1. Ta3Re3Si2B [P-62m]: r²SCAN magnetization M 0.0 μB/atom
2. TaKN₂ [Cm, No. 8]: HSE calculated E_gap 2.6 eV [expt.: TaKN2 (Pbca): band gap = 2.5 eV (powder, diffuse reflectance)]
3. AuY₃I₃ [P2₁/m, No. 11]: GGA-PBE atomic volume 34 Å3/atom
4. MnLi₂F₅ [C2/c, No. 15]: r²SCAN+U ρ 3.24 g/cm^3, energy relative to competing phases -1 meV atom⁻¹
5. L11 CoPt: GGA-PBE atomic volume 14 Å3/atom [expt.: CoPt (P4/mmm): volume = 13.34 Å³/atom (diffraction)]
6. RhRuLaSi₂ [I4̄m2, No. 119]: r²SCAN+rVV10 atomic volume 18 Å3/atom
7. RbTh2(PO4)3 [R-3c]: r²SCAN calculated E_gap 5.7 eV
8. CdMg₃Se₄ [P4̄3m, No. 215]: GGA-PBEsol softest optical mode frequency at q = 0 (negative if unstable) 56.05 cm⁻¹, mean κ_lat (T = 300 K) 7.101 W m-1 K-1, lattice thermal conductivity (κxx + κyy + κzz)/3 at 300 K with one isotope per element 7.355 W m-1 K-1
9. ThH₂Br₂ [P3̄m1, No. 164]: optB86b-vdW formation energy -1.2 eV per atom
10. CoSeI [Pmmn, No. 59]: r²SCAN+rVV10, for the best-conducting or the mean polarisation energy of the lowest-lying plasmon mode for the most conducting or the mean polarization 19.78 eV
11. chromium diselenide, atomically thin sheet, two layers, parallel, Se over a deeper Se: rVV10 density of states within about 0.2 eV of the Fermi energy 0.729 states/eV per atom, degree of spin polarisation around EF 75.97 %, maximum local spin moment 2.365 μ_B, interlayer binding energy Eb of the two sheets 0.511 J/m^2
12. La₃Sr₄Sb₄Cl₆ [R3̄m, No. 166]: r²SCAN magnetization M 0.0 μB/atom
13. PtHfSi [F4̄3m, No. 216]: vdW-DF-cx elastic constant C44 85.47 GPa, Voigt-Reuss-Hill Poisson ratio ν_VRH 0.329, vL (polycrystal) 4.801 km s⁻¹, S-wave velocity of the polycrystalline material 2.425 km s⁻¹, Debye temperature derived from elastic moduli 305.6 K
14. MoTi₄SiSb₂ [I4/mcm, No. 140]: r²SCAN atomic volume 17 Å3/atom
15. HgCdCs₂F₆ [Fm3̄m, No. 225]: r²SCAN (remark: doubtful) hole effective mass mh* harmonically averaged over directions 0.967 m_0
16. Hf₃SiO₈ [P2/m, No. 10], at 3 GPa: LAK calculated smallest direct gap 3.798 eV
17. BeRb₂Te₂ [Ibam, No. 72]: r²SCAN atomic volume 36 Å3/atom
18. CsCl-type YZn: GGA-PBE calculated E_gap 0.0 eV [expt.: band gap = 0 eV (a metal, no gap)]
19. GaY₃N₄ [P4̄m2, No. 115]: DFT-LDA calculated E_gap 1.1 eV
20. Mn₃Tl₂S₄ [Ibam, No. 72]: r²SCAN+rVV10 ρ 5.66 g/cm^3, energy relative to competing phases -8 meV atom⁻¹, E_coh per atom 3.93 eV per atom
21. SrMgO2 [P4/mmm]: rigid-ion Morse (force field) bulk modulus 96 GPa
22. ZrNbTe2 [P-6m2]: r²SCAN+rVV10 atomic volume 23 Å3/atom
23. HfMoNbC [P6̄m2, No. 187]: SevenNet-0 (machine-learned potential) softest optical mode frequency at q = 0 (negative if unstable) 35.53 cm⁻¹
24. AlGa₃P₄ [Pmm2, No. 25]: GGA-PBEsol cell parameter a 3.852 Å, unit-cell parameter b 7.709 Å, cell parameter along the c axis 5.441 Å, ρ 3.700 g/cm^3, mean nearest-neighbour (NN) spacing 2.357 Å
25. InTeI [Cmc2₁, No. 36]: rev-vdW-DF2 atomic volume 38 Å3/atom [expt.: InTeI (P21/c): volume = 38.96 Å³/atom (diffraction)]
26. AuCs₅Te₂ [R3̄m, No. 166]: GGA-PBE magnetization M 0.0 μB/atom
27. Ag₃RbS₂ [C2/m, No. 12]: GGA-PBE atomic volume 24 Å3/atom [expt.: volume = 23.08 Å³/atom (diffraction)]
28. Pd₂LiSi₂ [I4/mmm, No. 139]: PET-OMAD, quasi-harmonic to first order, on a structure that the potential relaxed and DFT didn't direction-averaged linear CTE at 300 K (MLIP) 14.5 ppm/°C, average Grüneisen parameter at 300 K from a machine-learning potential 1.72, αV KT (300 K, ML potential) 4.04 MPa/K, linear thermal expansion coefficient along the a axis at 300 K from a machine-learning potential 57.8 ppm/°C, MLIP-predicted axial thermal expansion coefficient αb at 300 K 57.8 ppm/°C, thermal expansion coefficient along the c axis at 300 K from a machine-learned potential -72.0 ppm/°C
29. Mo₂TiNb [Cmmm, No. 65]: r²SCAN softest optical mode frequency at q = 0 (negative if unstable) 81.42 cm⁻¹
30. cristobalite-type boron phosphate, -1.5% biaxial strain in the (100) plane: optB88-vdW calculated E_gap 7.4 eV
31. L21 AlZrNi₂: GGA-PBE ρ 6.80 g/cm^3, energy relative to competing phases -14 meV atom⁻¹, E_coh per atom 5.40 eV per atom, density of states at the Fermi energy 0.84 per eV per atom
32. Rb4I3Br [Pm-3m]: a learned potential, quasi-harmonic to first order, on a structure that the potential relaxed and DFT didn't direction-averaged linear CTE at 300 K (MLIP) 33.6 ppm/°C, average Grüneisen parameter at 300 K from a machine-learning potential 1.49, αV KT (300 K, ML potential) 1.32 MPa/K, linear thermal expansion coefficient along the a axis at 300 K from a machine-learning potential 33.6 ppm/°C, MLIP-predicted axial thermal expansion coefficient αb at 300 K 33.6 ppm/°C, thermal expansion coefficient along the c axis at 300 K from a machine-learned potential 33.6 ppm/°C